Calculated properties

Within r2SCAN meta-GGA, Al1 Cu2 Mo1 (space group F-43m, no. 216) (with the lattice vectors of NiCu2Al) is found to have a N(E) within ~0.2 eV of EF of 0.859 states/eV per atom and a Fermi velocity averaged over the Fermi surface of 2.494 10⁵ m/s. Within r2SCAN meta-GGA, Hg2 S1 (space group Pn-3m, no. 224) (remark: doubtful) is found to have a N(E) within ~0.2 eV of EF of 0.701 states/eV per atom. As1 V1 (space group P63/mmc, no. 194) was studied in TPSS, where its N(E) within ~0.2 eV of EF equals 0.635 states/eV per atom and its Fermi velocity averaged over the Fermi surface equals 2.262 10⁵ m/s. Within DFT-LDA, Al3 Ti1 (space group Cmmm, no. 65) is found to have a N(E) within ~0.2 eV of EF of 0.546 states/eV per atom and a Fermi velocity averaged over the Fermi surface of 4.475 10⁵ m/s. antifluorite Mg2Sn (space group Fm-3m, no. 225) was studied in PW91 (remark: doubtful), where its N(E) within ~0.2 eV of EF equals 0.073 states/eV per atom. Within r2SCAN meta-GGA, In1 Sc2 (space group P63/mmc, no. 194) is found to have a N(E) within ~0.2 eV of EF of 1.293 states/eV per atom. Within DFT (PBE), Ag1 Ir2 W1 (space group P4/mmm, no. 123) is found to have a N(E) within ~0.2 eV of EF of 0.811 states/eV per atom and a Fermi velocity averaged over the Fermi surface of 5.120 10⁵ m/s. AlB2-type TaB2 (space group P6/mmm) was studied in LDA+SOC, where its N(E) within ~0.2 eV of EF equals 0.329 states/eV per atom and its Fermi velocity averaged over the Fermi surface equals 8.646 10⁵ m/s. AuCu3-type ScGa3 was studied in DFT (PBE), where its N(E) within ~0.2 eV of EF equals 0.420 states/eV per atom. HfTiN2 (space group C2/m) was studied in DFT (PBE), where its N(E) within ~0.2 eV of EF equals 0.384 states/eV per atom. Within DFT-LDA, TiTaCu2 (space group P4/mmm) is found to have a N(E) within ~0.2 eV of EF of 1.140 states/eV per atom, a Fermi velocity averaged over the Fermi surface of 2.086 10⁵ m/s and a highest spin magnetic moment among all atomic sites of 0.000 μB. B2 ScRu (space group Pm-3m, no. 221) (+1% biaxial strain in (001), no Poisson relaxation) was studied in PBEsol+SOC, where its N(E) within ~0.2 eV of EF equals 0.940 states/eV per atom and its Fermi velocity averaged over the Fermi surface equals 5.042 10⁵ m/s. Experimentally, Ir (Fm-3m) has a product of resistivity and mean free path of 3.8 10⁻¹⁶ Ω m² (film, 295 K, by Fuchs' model, Fuchs-Sondheimer fit of resistivity against thickness). Within DFT (PBEsol), fcc Ir is found to have a N(E) within ~0.2 eV of EF of 0.888 states/eV per atom, a Fermi velocity averaged over the Fermi surface of 8.101 10⁵ m/s, a direction-averaged Drude plasma frequency of 10.72 eV and a direction-averaged resistivity scaling figure of merit (ρ0λ) of 3.700 10⁻¹⁶ Ω m². rock-salt ScSb (space group Fm-3m, no. 225) was studied in DFT-LDA, where its N(E) within ~0.2 eV of EF equals 0.183 states/eV per atom and its Fermi velocity averaged over the Fermi surface equals 7.018 10⁵ m/s. Within DFT-LDA, rock-salt ScAs is found to have a N(E) within ~0.2 eV of EF of 0.139 states/eV per atom, a modulus of rigidity (Hill average) of 60.86 GPa, a Young's modulus (Voigt–Reuss–Hill average) of 151.8 GPa, a C11 of 233.4 GPa, a C12 of 33.22 GPa and a C44 of 43.11 GPa. the bcc Fe (001) surface (18.4 Å thin film) was studied in DFT (PBE), where its N(E) within ~0.2 eV of EF equals 1.067 states/eV per atom, its spin polarization near the Fermi level equals 8.21 % and its highest spin magnetic moment among all atomic sites equals 2.933 μB.